Calculations on amorphous Zr0.7P0.3O1.31N0.56/single-layer WSe2 with r2SCAN with hybrid band edges (remark: a learned potential made the glass; this method failed its lab check) yield a conduction band discontinuity (insulator relative to the semiconductor) of 0.914 eV and a valence band discontinuity (barrier for holes) of 1.806 eV. With r2SCAN + SOC, we obtain for holes in Ca2CdP2 in Cmc21 a maximum PF/τ at 300 K with a Seebeck coefficient of at least 100 μV/K in magnitude of 3.7 ×10¹⁰ W/(m K² s) and a maximum PF/τ at 600 K with a Seebeck coefficient of at least 100 μV/K in magnitude of 23 ×10¹⁰ W/(m K² s). Calculations on scandium(III) selenide (Sc2Se3) in C2/m, monoclinic (for T = 600 K) with DFT-r2SCAN yield a 50% quantile of the κ_L-weighted phonon frequency distribution of 53 1/cm and a 90% quantile of the κ_L-weighted phonon frequency distribution of 132 1/cm. With DFT-r2SCAN, we obtain for Ag3Ca3P2Sb in P-62m, hexagonal a bulk modulus B of 68 GPa. Calculations on tin dioxide (SnO2) in Pbca, orthorhombic (+1.5% (001) biaxial strain, out-of-plane dimension fixed) with DFT-PBEsol yield a computed minimum direct band gap of 0.552 eV. In experiments on SnO2 (P42/mnm), the band gap is 3.6 eV (n-type). Calculations on CaCrFeLaO6 in Pc, monoclinic with r2SCAN+U and HSE06 (remark: signs depend on the cell's orientation) yield a piezoelectric charge coefficient d11 of 1.7 pC/N, a piezoelectric charge coefficient d12 of -3.3 pC/N, a piezoelectric charge coefficient d13 of 1.0 pC/N, a piezoelectric charge coefficient d15 of -0.7 pC/N, a piezoelectric charge coefficient d24 of -1.8 pC/N and a piezoelectric charge coefficient d26 of -2.9 pC/N. With DFT-PBEsol, we obtain for SnPb2SiO8 in C2/m an atomic volume of 11.9 A^3/atom. With an estimate of Ce³⁺'s light (PBEsol ΔSCF and a learned potential's force constants, scaled to measurement), we obtain for O5Y2Zr in C2/c, monoclinic (remark: in a strongly distorted host) an estimated photon energy of 5d → 4f emission from trivalent cerium of 2.76 eV. Calculations on C8H7CoN3O2S2 in P-1, triclinic with r2SCAN+rVV10 yield a bulk modulus B of 15 GPa. Calculations on In3La5Sr in P-62m, hexagonal with DFT-r2SCAN yield an elastic shear modulus of 20.7 GPa, a modulus of elasticity in tension of 52.8 GPa, a Poisson ratio (ν) of 0.28, a ρ_calc of 6.17 g cm⁻³, an inverse volume compressibility of 39.2 GPa and an A_U of 0.23. With DFT-r2SCAN, we obtain for AlFe2(01-11) surface in P-3m1, trigonal (top layer Fe, then Al) a shift of the outer Fe atoms toward the vacuum, relative to the slab midplane of -0.12 Å. With r2SCAN+rVV10, we obtain for glassy indium germanium tin zinc oxide (Ge/(In+Ge+Sn+Zn) = 0.23, Sn/(In+Ge+Sn+Zn) = 0.17, Zn/(In+Ge+Sn+Zn) = 0.14) (remark: a learned potential made the glass) a volumetric mass density of 6.155 g cm⁻³, a modulus of elasticity in tension of 101 GPa, an avg. CN of cations of 5.30, an average bond length of 2.051 Å and a ΔE_f of -1.75 eV atom⁻¹. Calculations on one tin and one zirconium atom with their lattice sites swapped in O8SnZr3 in I-42m, tetragonal (charge: 0) with DFT-r2SCAN (remark: Another defect let the crystal relax to a form that is 2 meV per atom lower, so the crystal is unstable at 0 K) yield an energy cost of swapping two nearby atoms of 0.12 eV. Calculations on FeO3Rb3 in C2/m, monoclinic with r2SCAN+U yield a net magnetization of 0.00 μB per atom. Calculations on CdCl6FeK2 in P-1, triclinic with r2SCAN+U+rVV10 yield an effective electron mass at 8° to the ab-plane normal of 0.66 m0, an electron m* at 8° relative to [1−10] of 0.69 m0 and an effective electron mass m*_e (∥ [110]) of 5.6 m0. Calculations on an O self-interstitial in Al4O7Sn in Pmn21, orthorhombic with r2SCAN with HSE06 band edges yield a zero-phonon line (ZPL) for hole capture at q = -1 of 2.70 eV and a Franck–Condon relaxation energy on hole trapping by the -1 charge state of 2.42 eV.